Experiment gives KClO4 (Pnma) a volume of 14.80 Å³/atom (120 K, diffraction). When orthorhombic KClO4 (space group Pnma, No. 62) is calculated with r2SCAN, the volume is 15 Å³ per atom.